Task: estimate the r2SCAN+U result for K2MnGeF6 (R-3).
Answer: conduction-band effective mass 1.30 m₀

Task: estimate the optB88-vdW result for C6H5ClN2 (P-1) (remark: doubtful).
Answer: conduction-band effective mass 7.53 m₀

Q: What does r²SCAN give for K2ZrW3O12 (R-3m)?
A: The conduction-band effective mass is 1.60 m₀.

Q: What does r²SCAN give for La6Al2SiS14 (P3)?
A: The conduction-band effective mass is 1.10 m₀.

Q: What does r2SCAN+rVV10 give for BiGa2Se4 (P4/nnc)?
A: The conduction-band effective mass is 1.30 m₀.

Q: What does r2SCAN+rVV10 give for Tl3TbBi2S6 (C2/m)?
A: The conduction-band effective mass is 0.28 m₀.

Q: What does GGA-PBEsol give for BaInSiH (P3m1)?
A: The conduction-band effective mass is 0.34 m₀.

Task: estimate the HSE06+D3(BJ) result for C2H8ClNOPb (P-1).
Answer: conduction-band effective mass 2.20 m₀

Q: What does r2SCAN+U+rVV10 give for KYVCl6 (P-31c)?
A: The conduction-band effective mass is 5.70 m₀.

Q: What does GFN1-xTB (tight binding) give for Mo3SSe5 (Cm) (remark: doubtful)?
A: The conduction-band effective mass is 0.85 m₀.

Q: What does EV93 give for Sc6InN7 (R-3)?
A: The conduction-band effective mass is 0.38 m₀.

Q: What does TASK give for C3Se2 (Cmce)?
A: The conduction-band effective mass is 1.14 m₀.

Q: What does r²SCAN give for Mg4SiGe3P2As6 (P1) (+1.5% strain along the [001] axis, no transverse cell relaxation) (remark: doubtful)?
A: The conduction-band effective mass is 0.18 m₀.

Q: What does GLLB-SC give for Zn5SeTe4 (I-4)?
A: The conduction-band effective mass is 0.10 m₀.

Task: estimate the r²SCAN result for HfTiO4 (P2/c).
Answer: conduction-band effective mass 3.20 m₀

Task: estimate the GGA-PBEsol result for K3AsP2 (C2/c) (uniaxial strain ∥ [100]: -0.8%) (remark: doubtful).
Answer: conduction-band effective mass 1.54 m₀

Q: What does r²SCAN give for Prussian blue analogue CdPd(CN)6?
A: The conduction-band effective mass is 3.20 m₀.

Q: What does r²SCAN give for K2Ca2WO6 (C2/m)?
A: The conduction-band effective mass is 2.00 m₀.

Task: estimate the GGA-PBEsol result for SrS2O6 (R3).
Answer: conduction-band effective mass 0.84 m₀

Q: What does rVV10 give for AsSeF (P21/m)?
A: The conduction-band effective mass is 0.25 m₀.

Q: What does r²SCAN give for CuCN2 (Cmcm)?
A: The conduction-band effective mass is 0.79 m₀.

Q: What does r2SCAN+rVV10 give for Rb3Pr2SmSe6 (C2/m)?
A: The conduction-band effective mass is 0.53 m₀.

Task: estimate the r2SCAN+rVV10 result for C12H12CrO6 (R3c).
Answer: conduction-band effective mass 11.00 m₀

Task: estimate the r2SCAN+D3(BJ) result for Ga2TeSe (P-6m2).
Answer: conduction-band effective mass 0.13 m₀

Q: What does r²SCAN give for Ca2V2O7 (C2/m) (remark: doubtful)?
A: The conduction-band effective mass is 2.10 m₀.

Q: What does GGA-PBEsol give for InNiGaF6 (P312)?
A: The conduction-band effective mass is 3.69 m₀.

In the lab, InP (P63mc) shows an electron mass of 0.078 m_e (nanostructure, along c, magneto-photoluminescence up to 29 T).
Task: estimate the GGA-PBEsol result for wurtzite InP.
Answer: conduction-band effective mass 0.05 m₀

Task: estimate the r2SCAN+U result for La2MgNiO6 (R-3).
Answer: conduction-band effective mass 1.40 m₀

Task: estimate the HSE06 result for Nb9AsO25 (P4/n).
Answer: conduction-band effective mass 1.04 m₀

Q: What does r2SCAN+rVV10 give for PbSbS2Cl (P21/m)?
A: The conduction-band effective mass is 0.34 m₀.

Task: estimate the r2SCAN+rVV10 result for C18H14BrNO (P21).
Answer: conduction-band effective mass 2.00 m₀

Task: estimate the TASK result for BaPbC4N4S4 (C2) (remark: doubtful).
Answer: conduction-band effective mass 1.72 m₀